Compound & Symmetry & experiment & Theory & Result \\
\hline
LaNiPdGa$_2$ & P4/nmm, #129 & - & DFT-r2SCAN & energy above hull 14 meV/atom; cohesive energy 4.39 eV/atom; states at Fermi level 0.63 per eV per atom; unenhanced Sommerfeld coefficient 7.45 mJ/(mol K²); density 7.94 g/cm³ \\
Zr3NiPd3As4 & Pm & - & DFT-r2SCAN & energy above hull 22 meV/atom; cohesive energy 5.04 eV/atom; states at Fermi level 0.11 per eV per atom; unenhanced Sommerfeld coefficient 2.9 mJ/(mol K²); density 8.08 g/cm³ \\
Pt3Al & I4/mcm & Pt3Al (P4/mbm): formation enthalpy -280 kJ/mol (quoted from the de Boer 1988 and Pretorius 1991 compilations); Pt3Al (phase not stated): density 17.453 g/cm³ (X-ray) & DFT-r2SCAN & energy above hull 0.0 meV/atom; cohesive energy 5.89 eV/atom; states at Fermi level 0.48 per eV per atom; unenhanced Sommerfeld coefficient 4.52 mJ/(mol K²); density 17.23 g/cm³; formation energy with spin-orbit coupling -0.700 eV/atom \\
La$_8$AuGa$_2$ & C2/m, #12 & - & DFT-r2SCAN & energy above hull 35 meV/atom; cohesive energy 4.10 eV/atom; states at Fermi level 0.86 per eV per atom; unenhanced Sommerfeld coefficient 22.3 mJ/(mol K²); density 6.99 g/cm³; formation energy with spin-orbit coupling -0.419 eV/atom \\